Calculated properties

When HfVPtS6 [Cm] is calculated with r2SCAN meta-GGA, the highest spin moment of any atom is 1.192 μ_B.
When the point defect W_Zn (site 2 of 3) in Mo2Zn3O9 [P21/m] (1 out of 6) is calculated with r2SCAN meta-GGA (remark: doubtful: two programs disagree under PBEsol), the highest spin moment of any atom is 1.586 μ_B.
We ran HSEsol on the (0 1 0) CrLaS3 surface [Pnma] (film thickness 7.5 Å) and found that its highest spin moment of any atom is 2.919 μ_B.
When MnGeSe4 [C2/m] ((110)-layered antiferromagnetic order) is calculated with HSE06 hybrid DFT, the highest spin moment of any atom is 3.631 μ_B.
We ran DFT (PBEsol) on AlCoMn2 [F-43m] (remark: doubtful) and found that its highest spin moment of any atom is 2.417 μ_B.
When VBaO3 [P21/m] (lattice fixed to that of SrVO3) is calculated with HSE06 hybrid DFT, the highest spin moment of any atom is 0.980 μ_B.
When AlRuO3 [R-3] is calculated with HSE06 hybrid DFT, the highest spin moment of any atom is 0.881 μ_B.
When the (10-10) surface of CoSnF6 [R-3] (6.0 Å film) is calculated with r2SCAN meta-GGA, the highest spin moment of any atom is 2.677 μ_B.
When CuSnF6 [I4/m] is calculated with DFT (PBEsol), the highest spin moment of any atom is 0.764 μ_B.
We ran r2SCAN+rVV10 on CrZnLa2O6 [R-3] and found that its highest spin moment of any atom is 1.819 μ_B.
We ran DFT (PBEsol) on TiMnF6 [R-3] and found that its highest spin moment of any atom is 4.496 μ_B.
When V2CuO6 [P-1] (uniaxially strained by -1% along [001]) is calculated with HSEsol, the highest spin moment of any atom is 0.738 μ_B. Experimentally, unstrained V2CuO6 (triclinic, P-1) has an ordered moment of 0.7 μB (for Cu, 0 K, powder neutron diffraction with NMR extrapolation).